[DFT-r2SCAN] ScMgIn2 (space group #123): bulk modulus B = 65 GPa
[DFT-HSE06] monoclinic HfO2, lanthanum-lanthanum pair (La_Hf–La_Hf) (remark: the host may rearrange around La_Hf–La_Hf(+1); a lower state of La_Hf–La_Hf(+1) may be missing; the host may rearrange around La_Hf–La_Hf(0)): (0/+1) charge transition level above the VBM = 0.40 eV, (0/+1) charge transition level below the CBM = 5.29 eV
[MS0] TiMnCo2 (space group #123) (remark: doubtful): total magnetic moment per atom = 1.26 μB/atom
[r2SCAN with HSE06 band edges] monoclinic Y2O3, oxygen vacancy (V_O), crystallographic site 4i, (x, y, z) = (0.03, 0, 0.66) (remark: further charges may be stable): (-2/-1) charge transition level above the VBM = 5.41 eV, (-2/-1) charge transition level below the CBM = 0.19 eV
[r2SCAN+rVV10] TiCo2Sn (space group I4/mmm): DOS within ~0.4 eV of E_F = 0.249 states/eV per atom, spin polarization ratio near the Fermi energy = 73.19 %, largest on-site spin moment = 1.243 Bohr magnetons [expt.: TiCo2Sn (Fm-3m): ordered moment = 1.03 μB (for Co, Moment per Co)]
[r2SCAN+rVV10] Cu (111)/BaMg2P2 (0001) junction (remark: this method failed a lab check: work of separation): separation work = 1.43 J/m2
[DFT-r2SCAN] CuAl5Se8 (space group C2) (remark: without LO-TO splitting): top zone-centre optical mode = 405 1/cm
[DFT-r2SCAN] HfNb15V15WO80 (space group #6): computed VBM–CBM gap = 2.27 eV